{"compound": "Al2ZnO4 spinel", "space_group": "Fd-3m", "system": "biaxially strained by -3% in the (110) plane, cell otherwise fixed", "method": "LDA", "calculated direct gap Eg,dir [eV]": 4.376}
{"compound": "Bi2Sb2STe5", "space_group": "R3m", "system": "uniaxial ε_[11-20] = +2%, ε⊥ = 0", "method": "v2-sregTM", "calculated direct gap Eg,dir [eV]": 0.539}
{"compound": "TlKTeSe4", "space_group": "Cm", "system": "(001) biaxial strain, ε = +0.8%", "method": "HSE06", "calculated direct gap Eg,dir [eV]": 1.559}
{"compound": "CaCl2-type PtO2", "method": "HSE06", "calculated direct gap Eg,dir [eV]": 2.298}
{"compound": "alpha-cristobalite SiO2", "space_group": "P41212", "system": "+1% biaxial strain in the (001) plane", "method": "mTASK", "calculated direct gap Eg,dir [eV]": 9.301, "lab value": "unstrained SiO2 (P42/mnm): optical gap 8.75 eV (single crystal, 290 K, optical absorption threshold)"}
{"compound": "Rb2Ge2PAs", "space_group": "P3m1", "method": "LDA", "calculated direct gap Eg,dir [eV]": 0.484}
{"compound": "ilmenite-type SnZnO3", "system": "uniaxial ε_[0001] = -3%, ε⊥ = 0", "method": "PBEsol", "calculated direct gap Eg,dir [eV]": 1.613, "lab value": "unstrained SnZnO3 (R-3): optical gap 3.7 eV (at an unstated temperature, by optical absorption)"}
{"compound": "monoclinic tetrathiafulvalene (C6H4S4)", "method": "evGW@r²SCAN", "calculated direct gap Eg,dir [eV]": 3.634}
{"compound": "SnHf2GeO8", "space_group": "C222", "method": "PBEsol+U", "calculated direct gap Eg,dir [eV]": 2.957}
{"compound": "Ag2SiSe3", "space_group": "Cmc21", "method": "BLYP", "calculated direct gap Eg,dir [eV]": 0.788}
{"compound": "BaGe3Te4", "space_group": "Pm", "method": "evGW0@r²SCAN", "calculated direct gap Eg,dir [eV]": 0.984, "optical transition energy (median) [eV]": 3.258}
{"compound": "Cu2SiS3", "space_group": "Cmc2_1", "method": "HISS", "calculated direct gap Eg,dir [eV]": 3.084, "lab value": "Cu2SiS3 (Cc): band gap 2.56 eV (powder)"}